DFT results

Compound, Space group, Case, Method, Remark, Result, measured
KPrP₄O₁₂, C2/c, -, DFT (r2SCAN), -, mean Bader basin volume (K) 21.1 Å³; mean Bader basin volume (Pr) 16.6 Å³; mean Bader basin volume (P) 2.9 Å³; mean Bader basin volume (O) 16.6 Å³, -
wurtzite-derived Mg₂PN₃, -, -, DFT (r2SCAN), -, volume 10.7 Å³/atom, volume = 10.87 Å³/atom (diffraction)
YSc3Zn4, P4/mmm, -, DFT (r2SCAN), -, volume 19.5 Å³/atom, -
MgGa₂O₄(001)/Pd(111) interface, -, -, r2SCAN+rVV10, this method failed a lab check: a work of adhesion's change between two substrates, work of separation 1.11 J/m²; work of adhesion (at most twice the metal's surface energy) 1.11 J/m²; contact angle 114 degrees, -
calcite LuBO3, R-3c, at 300 K, DFT (r2SCAN), -, lattice thermal conductivity within one 100 nm grain (a) 5.4 W/(m K); lattice thermal conductivity within one 100 nm grain (b) 5.4 W/(m K); lattice thermal conductivity within one 100 nm grain (c) 4.9 W/(m K), -
KPuS₂, R3̄m, -, r2SCAN+rVV10, -, quadrupole coupling size (S) 1.21 MHz; highest NQR line (S) 0.623 MHz, -
Pd4AlSb, Pnma, 121Sb Mössbauer spectrum, DFT (r2SCAN), -, isomer shift against InSb (Sb) 0.93 mm/s; quadrupole coupling (Sb) -5.27 mm/s; field gradient Vzz (Sb) 12.0 ×10²¹ V/m²; field gradient's asymmetry (Sb) 0.44, -
Ti₃Ni₂In₃, P6̄2m, -, DFT (r2SCAN), -, plasma frequency 3.01 eV; rms Fermi velocity 2.95 ×10⁵ m/s; resistivity times mean free path 18.0 ×10⁻¹⁶ Ω m²; lowest plasma frequency 1.95 eV; highest plasma frequency 4.44 eV; resistivity times mean free path along best axis 9.01 ×10⁻¹⁶ Ω m², -
Zn₃BeO₄(100) surface, Pmn2₁, "O termination above 2 Zn, from the bulk band edges", hybrid DFT (HSE06), -, surface ionization energy 6.90 eV, -
YNi4Zn, Cmmm, -, DFT (r2SCAN), -, elastic constant (C44) 51.0 GPa; elastic constant (C55) 88.1 GPa; elastic constant (C66) 57.1 GPa, -
Ta₂Nb₃W, Cmmm, -, DFT (r2SCAN), -, resistivity times mean free path along worst axis 6.41 ×10⁻¹⁶ Ω m², -
CuNiP, P4/nmm, -, PET-OMat-S (machine-learned potential), -, bulk modulus 150 GPa, -
TaW₃, R3̄m, -, DFT (r2SCAN), -, volume 16.3 Å³/atom, -
C30H32N2O2, P-1, at 1 GPa, HSE06+D3(BJ), -, calculated band gap 1.39 eV, -
anatase titania, -, defect pair of a hydrogen interstitial defect and a niobium-on-titanium substitution, hybrid DFT (HSE06), -, net spin moment (charge +2) 0 μB, -
Li₇TaO₆, R3, "neutral vacancy on the oxygen sublattice, site 9b at 0.05 0.68 0.09, O-rich", DFT (r2SCAN), -, defect formation energy 7.05 eV, -
Ca₂MgS₃, Immm, -, DFT (r2SCAN), -, bulk modulus 66 GPa, -
NaLiCeS₃, P2₁/m, -, DFT (r2SCAN), -, quadrupole coupling size (Li) 0.060 MHz; highest NQR line (Li) 0.030 MHz; field gradient Vzz (Ce) 6.91 ×10²¹ V/m²; field gradient's asymmetry (Ce) 0.26, -
CuPbAsO₄, P1̄, +1.5% biaxial strain in the (001) plane, DD-r2SCANH, -, calculated smallest direct gap 4.202 eV, -
P2O3, P21, -, r2SCAN+rVV10, -, mean Bader charge (P) 2.35 e; mean Bader charge (O) -1.56 e, -
fcc Cu(111) with a monoclinic Ni₅Ge₃(100) overlayer, -, -, r2SCAN+rVV10, -, work of separation 3.13 J/m²; shortest distance across 2.26 Å; contact potential -0.0890 eV, -
half-Heusler TiPdGe, -, +1.5% biaxial strain in the (110) plane, vdW-DF-C09, -, calculated band gap 0.51 eV, -
ZnMnAlS₄, Imma, at 600 K, DFT (r2SCAN), -, frequency below which heat is carried in 100 nm grains (50%) 71 cm-1; frequency below which heat is carried in 100 nm grains (90%) 188 cm-1, -
SrNiZn₁₁, C2/m, -, DFT (r2SCAN), -, absorption of a small sphere in water (400 to 700 nm) 11 μm²/μm³; absorption of a small sphere in water (700 to 1350 nm) 3.5 μm²/μm³, -
CoO, Cmc21, -, OFR2, -, largest spin moment on one atom 2.209 μB, "CoO (rock salt, Fm-3m): ordered moment = 3.7 μB (for Co)"
Mg₄IrPtGe₂, P6̄m2, -, DFT (r2SCAN), "metallic, and in good metals electrons carry most of the heat", bulk over shear modulus 1.67; longitudinal sound speed 5.05 km/s; transverse sound speed 2.92 km/s; mean sound speed 3.24 km/s; Debye temperature 372 K; minimum lattice thermal conductivity 0.90 W/(m K), -
HfTiNi2, -, "(11-20) film, about 8 Å thick (on the ordered crystal's own axes)", optB88-vdW, -, density of states within about 0.2 eV of the Fermi level 0.970 states/eV per atom, -
AgP₁₅, P1̄, -, r2SCAN+rVV10, -, elastic constant (C24) 10.7 GPa; elastic constant (C25) -4.1 GPa; elastic constant (C26) 43.2 GPa; elastic constant (C34) -1.1 GPa; elastic constant (C35) -1.3 GPa; elastic constant (C36) 3.6 GPa, -
K₃Cu₃As₂, R3̄m, -, DFT (r2SCAN), -, hole Frohlich coupling 1.87; hole polaron binding 30 meV; hole polaron mass 1.6 m_e; mean longitudinal polar phonon 16 meV, -
RbAgCdTe₂, I4̄m2, -, r2SCAN+rVV10, -, nearest neighbours (Ag–Te) 2.89 Å; nearest neighbours (Cd–Te) 2.89 Å; nearest neighbours (Rb–Te) 3.80 Å, -
AgCd₂InS₄, I4̄2m, holes, r2SCAN with spin–orbit coupling, "The undoped crystal's own electrons and holes change the coefficient by 10 μV/K or more up to 10¹⁸ per cm³ at 900 K, and the second set's often at heavier doping and lower temperature too. Those values hang on the gap, and on giving electrons and holes the same relaxation time. r2SCAN usually makes a gap too narrow. HSE06 gives these bands a gap of 1.77 eV", Seebeck coefficient at 300 K (doping 1e+18 per cm³) 527 μV/K; Seebeck coefficient at 300 K (doping 1e+19 per cm³) 335 μV/K; Seebeck coefficient at 300 K (doping 1e+20 per cm³) 180 μV/K; Seebeck coefficient at 300 K (doping 1e+21 per cm³) 78 μV/K, -
FrSc(SeO₄)₂, P3̄, "hydrogen interstitial defect, in equilibrium with the phases into which the crystal would decompose", r2SCAN with HSE06 band edges, -, formation energy with Fermi level in mid gap 1.24 eV, -